Simulation summary

Sb1 Sc1 Se1 (space group P4/nmm) / rSCAN / cell volume per atom 24.4 Å3/atom
B2 Mo2 N4 Ta1 Zr3 (space group Amm2) / r²SCAN / cell volume per atom 11.2 Å3/atom
Au5 Rh1 (space group Cm) / r²SCAN / cell volume per atom 17.0 Å3/atom
Cd1 Hg2 S1 Se1 Te1 (space group P2_1) / Stillinger-Weber (force field) / cell volume per atom 28.7 Å3/atom
Be2 Bi1 Br8 Cs1 (space group R-3) / r²SCAN+rVV10 / cell volume per atom 30.1 Å3/atom
gupeiite (triiron silicide) / HSE06 / cell volume per atom 12.3 Å3/atom; vs observed: volume = 11.34 Å³/atom (diffraction)
Y3Rh2 (space group P-3m1) / r²SCAN / cell volume per atom 23.6 Å3/atom
LiSrAlF6 (LiSAF) (space group P-31c) / r²SCAN / cell volume per atom 12.7 Å3/atom
Al3BAs4 (space group Pmm2) / SevenNet-0 (machine-learned potential) / cell volume per atom 20.9 Å3/atom
LaNi2Ag3 (space group P6/mmm) / r²SCAN / cell volume per atom 18.1 Å3/atom
In4 O7 Rb2 (space group P-31m) / r²SCAN / cell volume per atom 15.7 Å3/atom
Cd6MgZnS6Se2 (space group Fmm2), +1.2% biaxial strain in the (010) plane / PBEsol / cell volume per atom 24.7 Å3/atom
Fe5 Si6 V5 (space group Amm2) / r²SCAN / cell volume per atom 12.1 Å3/atom
Be2AlGaSi2As6 (space group P1) / MACE-MPA-0 (machine-learned potential) / cell volume per atom 20.8 Å3/atom
Al3 Ni1 Pd2 Zr3 (space group P-62m), +0.5% [11-20] uniaxial strain / r²SCAN / cell volume per atom 17.1 Å3/atom
Ca2 Pt2 Zn1 (space group C2/c) / r²SCAN / cell volume per atom 21.1 Å3/atom